Simulation summary

| Formula | Space group | System | measured | Theory | Remark | Result |
|---|---|---|---|---|---|---|
| Ag3SbO4 | P-43n | -1% uniaxial strain along [110] | - | HSE12 | doubtful | calculated smallest direct gap 1.312 eV |
| rhombohedral Tl3SbF6 | R3 | - | - | DFT (PBEsol) | - | calculated smallest direct gap 3.499 eV |
| Zn8SeTe7 | P-42m | - | - | r2SCAN meta-GGA | - | calculated smallest direct gap 1.700 eV |
| monoclinic CdZnSnO4 | P2/m | - | - | DFT (PBEsol) | - | calculated smallest direct gap 0.706 eV |
| monoclinic ScGaO3 | C2/c | - | - | HISS | - | calculated smallest direct gap 6.428 eV; hole mass (harmonic mean over directions) 2.115 m_e |
| CdSn3S4 | R-3m | - | - | HSE06 hybrid DFT | - | calculated smallest direct gap 0.288 eV |
| orthorhombic Sr2SiS4 | Ama2 | - | Sr2SiS4 (P21/m): optical gap 4.35 eV (roughly, the onset of absorption, at an unstated temperature, by diffuse reflectance, on a powder) | TASK | - | calculated smallest direct gap 4.781 eV |
| trigonal KLiBe2Sb2 | P-3m1 | - | - | HSE12s | - | calculated smallest direct gap 1.754 eV |